First-principles data

## LuBiO4 (P2/c, no. 13)
r2SCAN + SOC results
remark: The undoped crystal's own electrons and holes change the coefficient by 10 μV/K or more up to 10¹⁹ per cm³ at 900 K, and the second set's often at heavier doping and lower temperature too. Those values, of which some even have their sign reversed, hang on the gap, and on giving electrons and holes the same relaxation time. r2SCAN usually makes a gap too narrow. HSE06 gives these bands a gap of 2.06 eV
undoped Seebeck coefficient (best conducting, 600 K): -678 μV/K
undoped Seebeck coefficient (best conducting, 900 K): -461 μV/K
undoped Seebeck coefficient (second, 600 K): -546 μV/K
undoped Seebeck coefficient (second, 900 K): -383 μV/K
undoped Seebeck coefficient (third, 600 K): -671 μV/K
undoped Seebeck coefficient (third, 900 K): -448 μV/K

## YScO2Te (P21/m, no. 11)
DFT-r2SCAN results
energy above hull: 4 meV/atom
cohesive energy: 6.38 eV/atom
density: 5.21 g/cm³
formation energy with spin-orbit coupling: -3.160 eV/atom

## bowieite (Rh2S3)
vdW-DF-cx results
volume: 15.5 Å³/atom
expt.: volume 15.54 Å³/atom (diffraction)

## Sr4AgAuN2 (Amm2, no. 38)
DFT-r2SCAN results
states at the Fermi level per eV per atom of its element (Sr 4d): 0.033
states at the Fermi level per eV per atom of its element (Ag 4d): 0.003
states at the Fermi level per eV per atom of its element (Au 5d): 0.004
states at the Fermi level per eV per atom of its element (N 2p): 0.048